Within WC, the (110) surface of NbP [I41md] (5.9 Å film) (remark: doubtful: it includes the strain energy of another functional's geometry) is found to have a specific surface energy of 2.50 J/m^2.

Within PBE, C15 YFe2 [Fd-3m] is found to have a density ρ of 6.94 g/cm^3, a decomposition energy ΔEd (compound minus competing phases) of -8 meV per atom, a cohesive energy of the solid of 4.74 eV per atom and a total DOS at the Fermi energy of 1.19 per eV per atom.

orthorhombic FeOBr [Pmmn] was studied in r2SCAN+U, where its maximum on-site magnetic moment equals 3.86 μB, its μ0M equals 0.00 T and its energy of the lowest non-ferromagnetic order relative to the ferromagnetic state equals -103 meV per magnetic atom.

zinc-blende AlAs [F-43m] (+1.6% biaxial strain in the (111) plane) was studied in GFN1-xTB (tight binding), where its atomic volume equals 22.1 Å3/atom. As measured, unstrained AlAs (F-43m) has a volume of 22.67 Å³/atom (diffraction).

Within GFN1-xTB (tight binding), zinc-blende GaAs [F-43m] (+4.5% biaxial strain in the (001) plane) is found to have an energy difference ΔE with respect to the unstrained lattice of 22.27 meV per atom and a mean in-plane stress (negative in compression) of 3.109 GPa.

hexagonal Hf6SnBAs [P-6] was studied in r2SCAN, where its E_f equals -0.63 eV per atom.

ScCuGe [P-62m] was studied in PBE, where its net spin moment equals 0.00 μ_B/atom.

cubic KBi2 [Fd-3m] was studied in r2SCAN+rVV10, where its density ρ equals 7.18 g/cm^3, its decomposition energy ΔEd (compound minus competing phases) equals -41 meV per atom, its cohesive energy of the solid equals 2.36 eV per atom and its total DOS at the Fermi energy equals 0.38 per eV per atom.